## Zr$_{2}$TiSn in P4/mmm, tetragonal
DFT (r2SCAN) results
bulk modulus: 99 GPa

## Mo4Cr in I4/m
DFT (r2SCAN) results
bulk modulus: 225 GPa

## Ta$_{2}$NbW$_{2}$Si$_{4}$ in C2/m, monoclinic
PET-OMAD-S (machine-learned potential) results
bulk modulus: 182 GPa

## WMoSSe$_{3}$ in Pm, monoclinic
PET-MAD-S 1.6+D3(BJ) (machine-learned potential) results
bulk modulus: 48 GPa

## rhombohedral perovskite praseodymium aluminate
r2SCAN+rVV10 results
bulk modulus: 210 GPa

## NbS2F2 in P-1
r2SCAN+rVV10 results
bulk modulus: 42 GPa

## Y$_{3}$MgNi$_{2}$Rh$_{3}$ in I4mm, tetragonal
DFT (r2SCAN) results
bulk modulus: 106 GPa

## Sc3ZrO in C2/m
DFT (r2SCAN) results
bulk modulus: 87 GPa

## yttrium(III) telluride (Y$_{2}$Te$_{3}$) in Fddd, orthorhombic
DFT (r2SCAN) results
bulk modulus: 33 GPa

## Ag2Al3 in Immm
DFT (r2SCAN) results
bulk modulus: 100 GPa

## Sc$_{3}$NiPt$_{2}$ in P$\bar{3}$m1, trigonal
DFT (r2SCAN) results
bulk modulus: 138 GPa

## Na$_{2}$Sc$_{24}$Sb$_{6}$N$_{21}$ in P$\bar{3}$1m, trigonal
DFT (r2SCAN) results
bulk modulus: 125 GPa

## Cu$_{2}$CeSi$_{2}$ in I4/mmm, no. 139
hybrid DFT (HSE06) results
bulk modulus: 109 GPa
expt.: bulk modulus 110 GPa

## CsRbTeF6 in P3
DFT (r2SCAN) results
bulk modulus: 26 GPa

## La$_{2}$Sc$_{2}$Si$_{2}$N in I4/mmm, tetragonal
DFT (r2SCAN) results
bulk modulus: 84 GPa

## Mg$_{2}$Y$_{3}$Al in P$\bar{3}$m1, trigonal
DFT (r2SCAN) results
bulk modulus: 52 GPa

## HfAgZn$_{2}$ in Fm$\bar{3}$m, cubic
hybrid DFT (HSE06) results
bulk modulus: 107 GPa

## niobium phosphide (NbP) in I4$_{1}$md, tetragonal
SevenNet-l3i5 (machine-learned potential) results
bulk modulus: 193 GPa
expt.: bulk modulus 207 GPa (synchrotron XRD in a diamond anvil cell)

## Cd4ZnTe5 in I-4
r2SCAN+rVV10 results
bulk modulus: 44 GPa

## RbHf$_{2}$Br$_{9}$ in P2/c, monoclinic
r2SCAN+rVV10 results
bulk modulus: 14 GPa

## C16H12 in P21/c
r2SCAN+rVV10 results
bulk modulus: 12 GPa

## In$_{2}$SiSeS$_{2}$ in P$\bar{1}$, triclinic
r2SCAN+rVV10 results
bulk modulus: 20 GPa

## Sr$_{2}$AuAl$_{7}$ in P$\bar{4}$m2, tetragonal
MACE-MPA-0 (machine-learned potential) results
bulk modulus: 58 GPa

## YPaZr2O8 in I-4
DFT (r2SCAN) results
bulk modulus: 157 GPa